Calculated properties

formula & symmetry & case & method & remark & result & experiment \\
\hline
Mg5Ag & R32 & on the lattice of Mg5In & r2SCAN meta-GGA & - & mean nearest-neighbour distance 3.146 Å; Ag-site bond length averaged over the 12 nearest neighbours 3.161 Å & - \\
C$_{14}$H$_{10}$ClN$_{3}$Pd & C2/c & - & r2SCAN+rVV10 & - & electron DOS effective mass 10 mₑ; CB effective density of states at 300 K 8.5e+20 cm^-3; energy separation between the two lowest conduction bands 0.00 eV; hole effective mass 7.2 mₑ; hole DOS mass m$_{dh}$ 8.3 mₑ; valence band effective density of states N$_{v}$ at 300 K 6e+20 cm^-3 & - \\
Rh$_{2}$FeSr$_{4}$O$_{9}$ & P321 & - & r2SCAN+U & - & hole effective mass along [001] 3.6 mₑ & - \\
Np$_{2}$I$_{8}$Br & P1 & - & r2SCAN+rVV10 & - & cohesive energy E$_{c}$ 3.06 eV atom⁻¹; density ρ 5.80 g/cm³; ΔH$_{f}$ (incl. SOC) -0.960 eV atom⁻¹ & - \\
Al$_{3}$ZnCa & I-4m2 & - & r2SCAN meta-GGA & - & L* 81; redness (a*) 5; b* value -7; CIELAB chroma 8 & - \\
Mo$_{2}$TaZr & Fm-3m & - & PET-OMAD-S (machine-learned potential) & without LO-TO splitting & highest optical phonon frequency at Γ 220 cm^-1 & - \\
HgO & C2/c & - & HSE06+D3(BJ) & - & computed widest gap in the density of states around E$_{F}$ 2.545 eV; computed highest occupied to lowest unoccupied eigenvalue gap 2.545 eV & HgO (Pnma): band gap = 2.2 eV (at an unstated temperature) \\
AgInSe2 & P42/m & -1% uniaxial strain along [100] & DFT (PBEsol) & doubtful & hole effective mass (harmonic mean over directions) 0.750 mₑ & - \\